First-principles data

formula	space group	system	functional	remark	result	experiment
monoclinic K3H2I3	C2/m	-	HSE	-	calculated band gap 5.3 eV	-
hexagonal K6Na3GaSb4	P6_3/mmc	barium-on-potassium substitution, in the growth that favours it most	r2SCAN+rVV10 with HSE06 band edges	further charges may be stable	formation energy in the +1 charge state with the Fermi level at the valence band maximum -0.27 eV; formation energy in the -1 charge state with the Fermi level at the valence band maximum 2.33 eV; formation energy in the -2 charge state with the Fermi level at the valence band maximum 4.00 eV	-
rhombohedral Co3Sn2	R-3m	-	r2SCAN+SOC	-	orbital moment μL of Co for spins parallel to the c axis 0.066 μB; Co orbital magnetic moment (spin quantization axis along a) 0.074 μB	-
LaScGe2O7	C2	at 300 K	r²SCAN	-	third-order force as a percentage of the second-order force for classical thermal displacements 15; 100 × τ_4ph⁻¹/τ_total⁻¹ for heat-carrying modes 13; wave-like tunneling share of κL in percent 9	-
CaPtTeO6	P312	holes	r2SCAN+SOC	The holes are so heavy that they may hop rather than move in bands, which the calculation assumes	maximum PF/τ at 300 K 14 ×10¹⁰ W/(m K² s); maximum PF/τ at 600 K 14 ×10¹⁰ W/(m K² s); maximum PF/τ at 900 K 13 ×10¹⁰ W/(m K² s)	-
tetragonal Ag2TiF6	P4_2/mnm	-	r²SCAN	-	energy separation between the two highest valence bands 0.00 eV	-
monoclinic Ca2RuF8	C2/m	-	r²SCAN	-	linear pressure coefficient of Eg -3.5 meV/GPa; calculated band-gap deformation potential dE_g/d ln V 0.26 eV; calculated aV (lowest direct gap) 0.20 eV; logarithmic volume derivative of the magnetic moment 0.05; bulk modulus 72.8 GPa	-
1T-PdSe2	P-3m1	at 10 GPa	PET-MAD-S 1.6 (machine-learned potential)	without LO-TO splitting	maximum zone-center phonon frequency (no LO-TO splitting) 252 cm-1	PdSe2 (orthorhombic puckered pentagonal layered, Pbca) at ambient pressure: highest zone-centre phonon = 271.5 cm⁻¹ (300 K, Raman)
rhombohedral BaB2GeO6	R-3	-	r²SCAN	doubtful	hole effective mass (harmonic mean over directions) 2.313 m0	-
tetragonal ordered Ta1.5Nb1.5In	I4mm	-	r²SCAN	-	DOS within ~0.4 eV of EF 0.587 states/eV per atom; GH 70.69 GPa; Hill Young's modulus EH 184.7 GPa; ΔH_mix relative to Ta3In (P4/mmm) and Nb3In (P4/mmm) -8.627 meV per atom; Poisson's ratio (Hill) 0.306; longitudinal wave speed cL in a polycrystal 4.668 km/s	-
MnH2Se2O8	P21/c	-	HSE	-	calculated band gap 3.9 eV	-
V5Mo3	Cmmm	-	HSE	-	calculated band gap 0.0 eV	-
triclinic In2O(PO4)	P-1	hole carriers	HSE06+SOC	-	Seebeck coefficient α for a doping density of 1e+18/cm³ at 600 K 759 μV/K; Seebeck coefficient α for a doping density of 1e+19/cm³ at 600 K 560 μV/K; Seebeck coefficient α for a doping density of 1e+20/cm³ at 600 K 362 μV/K; Seebeck coefficient α for a doping density of 1e+21/cm³ at 600 K 166 μV/K	-
CrB-type ZrAl	Cmcm	-	r²SCAN	-	Zr 4d projected DOS at the Fermi level (states/eV per Zr atom) 0.93; Al 3p projected DOS at the Fermi level (states/eV per Al atom) 0.17	-
C18H22N2O4	P-1	-	r2SCAN+rVV10 shifted to the HSE06 gap	-	E_onset (direct absorption, α = 1/μm) 5.39 eV; calculated offset of the absorption onset above the band gap 0.13 eV; E_onset (direct absorption, α = 10/μm) 5.88 eV; coefficient of direct absorption for 589 nm light 0.00 per μm; η_max of an ideal 0.5 μm thick solar cell (direct transitions only) 0.0 %	-
Ca2YMgSe4	P2/m	-	r²SCAN	-	ħω_p 3.33 eV; Fermi velocity vF (rms) 6.31 ×10⁵ m/s; ρ·λ 28.7 ×10⁻¹⁶ Ω m²; minimum plasma energy ħω_p 2.97 eV; ωp,max 3.73 eV; electrical resistivity times electron mean free path (ρ·λ) for transport along the best axis 24.7 ×10⁻¹⁶ Ω m²	-
rhombohedral NaLiPb2Cl6	R3	-	r2SCAN+rVV10	-	mean atomic volume 26 Å³/atom	-
KTcF6	Fm-3m	-	r²SCAN	-	mean atomic volume 23 Å³/atom	-
tetragonal TiRh4Al3	P4/mmm	-	the RPA on formation and cohesion (on r2SCAN's orbitals)	from hcp Ti	formation energy in the random phase approximation -1.04 eV/atom	-
Cu3Au-type Ni3In	-	-	r2SCAN+rVV10	-	DOS within ~0.4 eV of EF 0.726 states/eV per atom; DOS spin polarization near EF -53.02 %; maximum site-projected spin moment 0.354 μB	-
tetragonal ScTiFe2	P4/mmm	-	PET-OMat-S (machine-learned potential)	without LO-TO splitting	maximum zone-center phonon frequency (no LO-TO splitting) 315 cm-1	-
tetragonal LiBaZr2F11	I4/m	-	r²SCAN	-	B0 65 GPa	-
Ni3B on GaP(110)	-	-	r2SCAN with HSE06 band edges	this method failed its lab check	Schottky barrier Φn 1.30 eV; Schottky barrier Φp 0.93 eV	-
monoclinic Fr2Pu2O7	C2/m	-	r²SCAN	-	VB effective density of states at 300 K 8.6e+19 per cm³; E(VB) − E(VB−1) in the spin channel of the valence-band maximum 0.51 eV; energy spacing ΔE between the α- and β-spin valence-band tops 0.65 eV	-